First-principles data

- triclinic C₈H₁₆Mn₃N₆O₁₆ (P1̄): DFT-HSE06 largest absolute integrated magnetization in any Mn atomic sphere 4.25 Bohr magnetons
- Sr2CoHfO6 (P4/mmm): DFT-HSE06 largest absolute integrated magnetization in any Co atomic sphere 2.59 Bohr magnetons, largest absolute integrated magnetization in any O atomic sphere 0.11 Bohr magnetons
- triclinic C₂₀H₃₆Cl₂CuN₁₂O₈ (P1̄): DFT-HSE06 largest absolute integrated magnetization in any Cu atomic sphere 0.69 Bohr magnetons
- monoclinic Rb₃Co₂PaO₆ (C2/m): DFT-HSE06 largest absolute integrated magnetization in any Co atomic sphere 2.66 Bohr magnetons
- monoclinic Cs₃Mn₄P₁₂O₃₆ (Cm): DFT-HSE06 largest absolute integrated magnetization in any Mn atomic sphere 4.29 Bohr magnetons
- triclinic Cu₂FeCl₆ (P1̄): DFT-HSE06 largest absolute integrated magnetization in any Fe atomic sphere 3.93 Bohr magnetons, largest absolute integrated magnetization in any Cu atomic sphere 0.47 Bohr magnetons, largest absolute integrated magnetization in any Cl atomic sphere 0.15 Bohr magnetons
- orthorhombic MnF₅ (Pbcm): DFT-HSE06 largest absolute integrated magnetization in any Mn atomic sphere 1.81 Bohr magnetons
- FeTi2(PO4)3 (R-3c): DFT-HSE06 largest absolute integrated magnetization in any Fe atomic sphere 3.59 Bohr magnetons, largest absolute integrated magnetization in any Ti atomic sphere 0.36 Bohr magnetons
- Rb3Pa2S5Br2 (I4/mmm): DFT-HSE06 largest absolute integrated magnetization in any Pa atomic sphere 0.47 Bohr magnetons
- Sr2HgOsO6 (R3): DFT-HSE06 largest absolute integrated magnetization in any Os atomic sphere 0.79 Bohr magnetons, largest absolute integrated magnetization in any O atomic sphere 0.21 Bohr magnetons
- cubic K₄NaZn₃F₁₂ (Im3̄m): DFT-HSE06 largest absolute integrated magnetization in any Zn atomic sphere 0.11 Bohr magnetons
- MgMn2V4O12 (C2): DFT-HSE06 largest absolute integrated magnetization in any Mn atomic sphere 4.21 Bohr magnetons, largest absolute integrated magnetization in any V atomic sphere 0.71 Bohr magnetons
- CaMnSn2Br8 (P2/m): DFT-HSE06 largest absolute integrated magnetization in any Mn atomic sphere 4.57 Bohr magnetons
- tavorite-type LiV(PO₄)F: DFT-HSE06 largest absolute integrated magnetization in any V atomic sphere 1.56 Bohr magnetons
- monoclinic Cs₂Rb₃F₆ (C2/m): DFT-HSE06 largest absolute integrated magnetization in any F atomic sphere 0.17 Bohr magnetons
- tetragonal FeGa₂O₄ (I4₁/amd): DFT-HSE06 largest absolute integrated magnetization in any Fe atomic sphere 3.35 Bohr magnetons
- monoclinic MnF₃·3H₂O (P2₁/c): DFT-HSE06 largest absolute integrated magnetization in any Mn atomic sphere 3.29 Bohr magnetons
- cubic double perovskite Sr₂MnWO₆ (Fm3̄m): DFT-HSE06 largest absolute integrated magnetization in any Mn atomic sphere 4.17 Bohr magnetons [lab value: Sr2MnWO6 (P21/c): ordered moment 4.54 μB (for Mn, 2.4 K, neutron powder diffraction)]
- Cs2MnO4 (Cc): DFT-HSE06 largest absolute integrated magnetization in any Mn atomic sphere 0.82 Bohr magnetons
- monoclinic K₂CaCoF₆ (P2/m): DFT-HSE06 largest absolute integrated magnetization in any Co atomic sphere 2.64 Bohr magnetons
- tetragonal SrNi₂Fe₂O₇ (I4/mmm): DFT-HSE06 largest absolute integrated magnetization in any Fe atomic sphere 3.62 Bohr magnetons, largest absolute integrated magnetization in any Ni atomic sphere 1.47 Bohr magnetons, largest absolute integrated magnetization in any O atomic sphere 0.10 Bohr magnetons
- CuNiCoSe4 (Imma): DFT-HSE06 largest absolute integrated magnetization in any Ni atomic sphere 0.82 Bohr magnetons
- tetragonal BiCrSbO₆ (P4₂nm): DFT-HSE06 largest absolute integrated magnetization in any Cr atomic sphere 2.43 Bohr magnetons, largest absolute integrated magnetization in any O atomic sphere 0.11 Bohr magnetons, largest absolute integrated magnetization in any Bi atomic sphere 0.11 Bohr magnetons
- NiAs-type CoSb: DFT-HSE06 largest absolute integrated magnetization in any Co atomic sphere 1.48 Bohr magnetons
- triclinic AgV₄O₁₀ (P1): DFT-HSE06 largest absolute integrated magnetization in any V atomic sphere 0.65 Bohr magnetons
- tetragonal BiMn₂PaO₈ (I4̄m2): DFT-HSE06 largest absolute integrated magnetization in any Mn atomic sphere 2.46 Bohr magnetons
- monoclinic VSbF₅ (C2/c): DFT-HSE06 largest absolute integrated magnetization in any V atomic sphere 2.25 Bohr magnetons
- La5Pt2O12 (C2/m): DFT-HSE06 largest absolute integrated magnetization in any Pt atomic sphere 0.17 Bohr magnetons, largest absolute integrated magnetization in any O atomic sphere 0.13 Bohr magnetons
- monoclinic Ca₂PtInO₆ (P2₁/c): DFT-HSE06 largest absolute integrated magnetization in any Pt atomic sphere 0.39 Bohr magnetons
- orthorhombic Y₃UO₇ (Cmcm): DFT-HSE06 largest absolute integrated magnetization in any U atomic sphere 0.85 Bohr magnetons
- LiFeSi₂O₆ pyroxene (P2₁/c): DFT-HSE06 largest absolute integrated magnetization in any Fe atomic sphere 4.01 Bohr magnetons, largest absolute integrated magnetization in any O atomic sphere 0.12 Bohr magnetons
- rhombohedral BaIrF₆ (R3̄m): DFT-HSE06 largest absolute integrated magnetization in any Ir atomic sphere 0.54 Bohr magnetons